revPBE run on L21 Fe₂SnV finished: spin magnetic moment of Fe = 1.60 μ_B, spin magnetic moment of V = 0.00 μ_B
PBE+D3 run on cubic CoFe₂Ga in F4̄3m, no. 216 finished: spin magnetic moment of Fe = 2.54 μ_B, spin magnetic moment of Co = 1.07 μ_B
optB88-vdW run on beta-FeB in Pnma finished: spin magnetic moment of Fe = 1.20 μ_B; vs experiment: ordered moment = 1.1 μB (for Fe, 4 K, magnetisation)
r2SCANh run on szomolnokite (FeSO₄·H₂O) in C2/c, no. 15 finished: spin magnetic moment of Fe = 3.46 μ_B